DFT results

Crystal, Symmetry, Case, Theory, Calculated band-gap energy [eV], measured
ordered Sc0.2Ga0.2Al0.6N, "Imm2, No. 44", -, TASK, 3.69, -
Pb4MnS5, "I4, No. 79", -, hybrid DFT (HSE06), 1.50, -
ZrTaSi, "P4/nmm, No. 129", -, HISS, 0.00, -
Ac2NpO6, "Pnnm, No. 58", -, DFT (r2SCAN), 2.12, -
Ca4N2Se, "Cmcm, No. 63", -, hybrid DFT (HSE06), 1.74, -
Sr3Ca4Zn, "P4/mmm, No. 123", "(110) surface plane, slab thickness = 5.5 Å", DFT (r2SCAN), 0.00, -
SrCoIrB2, "I-4m2, No. 119", -, DFT (r2SCAN), 0.00, -
HfSe2S, "P21/m, No. 11", -, hybrid DFT (HSE06), 1.24, -
Ba2LaBiO6, "C2/m, No. 12", -, hybrid DFT (HSE06), 3.50, band gap = 1.6 eV (optical absorption)
Ag2ZnF5, "Cmcm, No. 63", "(001) surface plane, slab thickness = 15.9 Å", DFT (PBEsol), 0.00, -
B3 BeS, -, -, HSE06+D3, 3.98, band gap = 5.5 eV
MgCuAs, "P4/nmm, No. 129", -, hybrid DFT (HSE06), 0.23, -